Calculated properties

Within r2SCAN+U, orthorhombic AgCuNi<sub>2</sub>F<sub>8</sub> (silver copper nickel fluoride) (Cmmm, No. 65) is found to have a J<sub>s</sub> of 0.16 T and a spin polarisation at the Fermi level of 100 %.
Within OFR2, rhombohedral La-Sr compound LaSr<sub>4</sub> (R-3m, No. 166) is found to have an average volume per atom of 48.8 Å3/atom.
Within PBE+D3, orthorhombic LaNi<sub>12</sub>B<sub>6</sub> (lanthanum nickel boride) (Cmc2<sub>1</sub>, No. 36) is found to have a heat of formation of -0.41 eV atom⁻¹.
orthorhombic PtF<sub>4</sub> (platinum fluoride) (Fdd2, No. 43) was studied in r2SCAN meta-GGA, where its energy above the convex hull equals 0.0 meV/atom, its E<sub>coh</sub> equals 3.28 eV atom⁻¹, its ρ<sub>calc</sub> equals 7.06 g/cm3 and its heat of formation with spin-orbit effects included equals -1.469 eV atom⁻¹. Experimentally, PtF4 (Fdd2) has a density of 7.08 g/cm³ and a formation enthalpy of -681.2 kJ/mol, or -1.412 eV per atom (at 298 K, by solution calorimetry).